First-principles data

crystal; space group; system; method; remark; result; measured
F₆IrLiRb; P312; -; hybrid DFT (HSE06); -; maximum site-projected spin moment 0.760 μ_B; -
Ta4C2SbP; P-6m2; -; DFT (r2SCAN); -; "interband ε_2 at 0.5 eV 39; interband ε_2 at 0.75 eV 42; interband ε_2 at 1 eV 32; interband ε_2 at 1.25 eV 32; interband ε_2 at 1.5 eV 32; interband ε_2 at 2 eV 24"; -
CoGe₃Sr; I4mm; -; DFT (r2SCAN); -; calculated E_gap 0.00 eV; -
CrNO₅Ta₂; Pmn2₁; -; hybrid DFT (HSE06); -; highest Cr on-site moment magnitude within atom-centered spheres 2.48 μ_B; -
Mn₄Ta₅V; P4/mmm; -; r2SCAN + spin-orbit coupling; -; "magnetocrystalline anisotropy constant 0.16 MJ/m³; magnetocrystalline anisotropy energy 0.15 meV per magnetic atom"; -
Pt8GaAl2; Immm; -; DFT (r2SCAN); -; "intensity reflection coefficient at 450 nm 57 %; intensity reflection coefficient at 550 nm 61 %; intensity reflection coefficient at 633 nm 61 %; intensity reflection coefficient at 650 nm 61 %"; -
colusite Cu₁₃Ge₃S₁₆W; -; -; DFT (r2SCAN); -; "vib. free energy (50 K) 38 meV atom⁻¹; vib. free energy (100 K) 35 meV atom⁻¹; vib. free energy (200 K) 18 meV atom⁻¹; vib. free energy (298 K) -9 meV atom⁻¹; vib. free energy (600 K) -133 meV atom⁻¹; vib. free energy (1000 K) -356 meV atom⁻¹"; -
CuMgO₇P₂; P1̄; -; DFT (r2SCAN); -; bulk elastic modulus 66 GPa; -
B20 RuGe; P213; -1% uniaxial strain along [111]; hybrid DFT (HSE06); doubtful; calculated E_gap 0.55 eV; unstrained RuGe (B20 cubic, P213): band gap = 0.15 eV (ceramic, electrical resistivity)
CuGeP₃Si; Cm; at 600 K; DFT (r2SCAN); -; "lattice thermal conductivity 12 W m-1 K-1; κ_L (isotopically pure) 13 W m-1 K-1; κ_lat (grain size 100 nm) 5.7 W m-1 K-1; lattice thermal diffusivity (D_lat) 5.8 mm²/s; volumetric specific heat at constant volume 2.15 MJ/(m³ K); heat-capacity-weighted anharmonic linewidth (% of frequency) 1.8"; -
Ba6NiZn; P-31c; -; DFT (r2SCAN); -; bulk elastic modulus 11 GPa; -
C₂CdN₄Zn; R3̄m; 1 + 1 superlattice; PET-MAD-S 1.6 (machine-learned potential); -; cell volume per atom 11.8 A^3/atom; -
C₂₈H₃₆N₂O₄S₂; P1̄; -; r2SCAN+rVV10; -; "E_above_hull 130 meV atom⁻¹; cohesion energy 4.74 eV per atom; density 1.43 g cm⁻³"; -
skutterudite As₃Ir; -; -; hybrid DFT (HSE06); -; a 8.476 Å; a = 8.47 Å (unfilled skutterudite, powder XRD)
beta-O₂Pb; P4₂/mnm; -; DFT-LDA; doubtful: it includes the strain energy of another functional's geometry; formation enthalpy -1.16 eV per atom; formation enthalpy = -277 kJ/mol (rutile, 298 K)
Y2Cu2Zn; P4/mbm; -; DFT (r2SCAN); -; "L* 77; CIELAB a* 7; CIELAB yellow-blue coordinate b* 9; chroma in the CIE L*a*b* colour space 11"; -